Calculated properties

When LaIrCuZn [R3m, No. 160] is calculated with r²SCAN, the bulk modulus is 91 GPa.
We ran PET-OMAD-S (machine-learned potential) on Ca4MgCdPd4 [C2/m, No. 12] and found that its bulk modulus is 61 GPa.
We ran PBEsol on Ra2YPO6 [Fm-3m, No. 225] and found that its bulk modulus is 159 GPa.
When AlCr2Se4 [Fd-3m, No. 227] is calculated with r²SCAN, the bulk modulus is 75 GPa.
We ran r²SCAN on CsTl3Zn2B4O10 [P-1, No. 2] and found that its bulk modulus is 20 GPa.
When BaSnO3 [Pm-3m, No. 221] (under 12 GPa pressure) is calculated with PET-OMat-S (machine-learned potential), the bulk modulus is 189 GPa. Experiment gives BaSnO3 (Pm-3m) at ambient pressure a bulk modulus of 145.8 GPa (polycrystal, 95% dense, ultrasonic pulse-echo).
We ran r²SCAN on HfMn6Sn6 [P6/mmm] and found that its bulk modulus is 66 GPa.
We ran r²SCAN on Y2RuIrGa [Imm2] and found that its bulk modulus is 126 GPa.